{"formula": "Sc2Ir2Al", "sg": "No. 71", "xc": "r2SCAN", "V/N [Å³/atom]": 17.7}
{"formula": "TiSnPtS6", "sg": "No. 146", "case": "(0001)-plane biaxial strain: -1%", "xc": "HSE06+D3", "a [Å]": 6.033, "cell parameter along the c axis [Å]": 17.82, "volumetric mass density [g/cm^3]": 4.912, "mean NN distance [Å]": 2.399, "shortest Sn–X distance (X in the first shell) [Å]": 2.523, "maximum distance from Sn to its first-shell neighbors [Å]": 2.538}
{"formula": "Cu2MgSiTeSe3", "sg": "No. 8", "xc": "r2SCAN", "theoretical minimum vertical band gap in the presence of SOC [eV]": 1.08}
{"formula": "Ga4HCl6", "sg": "Pmn21", "xc": "r2SCAN+rVV10", "hydrogen electric field gradient (Vzz) [×10²¹ V/m²]": 1.26, "H quadrupolar asymmetry parameter ηQ": 0.01, "magnitude of e²qQ/h at the H site [MHz]": 0.087, "highest nuclear quadrupole resonance frequency of hydrogen [MHz]": 0.066}
{"formula": "LaZr", "sg": "No. 57", "xc": "r2SCAN", "⟨V_Bader⟩(La) [Å^3]": 32.5, "⟨V_Bader⟩(Zr) [Å^3]": 29.1}
{"formula": "K2CrOCl5", "sg": "Cm", "xc": "vdW-DF-cx", "largest on-site spin moment [μ_B]": 1.083}
{"formula": "In2SbSe", "sg": "P4/mmm", "xc": "PBEsol", "lowest zone-center optical phonon frequency (negative if imaginary) [1/cm]": 14.65}
{"formula": "K6Na3AlSb4", "sg": "P63/mmc", "xc": "r2SCAN+rVV10 and r2SCAN", "phonon frequency ω of the mode with the highest Raman intensity [1/cm]": 61, "percentage share of the strongest Raman line in the spectrum's area": 35, "scattering efficiency of the strongest Raman line [×10⁻⁹ per cm per sr]": 1300, "Raman efficiency summed over all modes [×10⁻⁹ per cm per sr]": 3700, "average electronic contribution to the dielectric constant": 6.22}
{"formula": "amorphous La2O3-ZrO2-Ta2O5 (molar ratio 36.8:52.9:10.3)", "xc": "r2SCAN", "remark": "a learned potential made the glass", "ε(0)": 24.2}
{"formula": "Dy3NiSi2", "sg": "No. 62", "xc": "r2SCAN", "B0 [GPa]": 85}
{"formula": "Ca2Ge7O16", "sg": "No. 117", "case": "H interstitial defect, at the defect's most favorable μ limit", "xc": "r2SCAN with HSE06 band edges", "defect formation energy E^f for a mid-gap Fermi level [eV]": 0.17}
{"formula": "amorphous Si0.79Al0.21O0.42N0.98", "xc": "r2SCAN+rVV10", "remark": "a learned potential made the glass", "Cahill-Pohl lower limit to the thermal conductivity at 300 K [W/m·K]": 1.5, "Cahill-Pohl lower limit to the thermal conductivity at high T [W/m·K]": 2.2, "longitudinal acoustic (LA) sound velocity vLA [km s⁻¹]": 9.15, "transverse sound speed cT [km s⁻¹]": 5.23}
{"formula": "Cs3K2PuF9", "sg": "No. 164", "xc": "r2SCAN", "local magnetic moment on Pu [μ_B]": 3.50}
{"formula": "CuAl2-type Zr2Ni", "xc": "revPBE+D3", "isotropic shear modulus [GPa]": 26.8, "Young's modulus of a randomly oriented polycrystal [GPa]": 75.1, "isotropic Poisson ratio ν": 0.404, "elastic stiffness coefficient c11 [GPa]": 181, "elastic stiffness coefficient c12 [GPa]": 131, "elastic stiffness coefficient c13 [GPa]": 93.0, "experimental value": "C11 = 154.77 GPa (single crystal, 293 K), C12 = 128.2 GPa (single crystal, 293 K), C13 = 85.7 GPa (single crystal, 293 K); Zr2Ni (I4/mcm): Young's modulus = 76.82 GPa (polycrystal, film, nanoindentation)"}
{"formula": "SrHfN2", "sg": "No. 129", "xc": "r2SCAN shifted to the HSE06 gap", "theoretical absorption onset relative to the band gap [eV]": 0.00, "photon energy at which the direct absorption coefficient reaches 10 μm⁻¹ [eV]": 3.65, "α at 589 nm (direct transitions only) [per μm]": 0.00, "ideal solar conversion efficiency of a 0.5 micron thick PV cell without phonon-assisted absorption [%]": 10.4}
{"formula": "TmOI", "sg": "P4/nmm", "case": "interstitial Tm", "xc": "r2SCAN+rVV10 with HSE06 band edges", "remark": "4f levels left out", "(2+/3+) triple donor level above the valence band [eV]": 1.62, "(2+/3+) triple donor level below the conduction band [eV]": 2.66, "(+/2+) double donor level above the valence band [eV]": 2.94, "(+/2+) double donor level below the conduction band [eV]": 1.33, "(0/+) donor level above the valence band [eV]": 3.33, "(0/+) donor level below the conduction band [eV]": 0.94}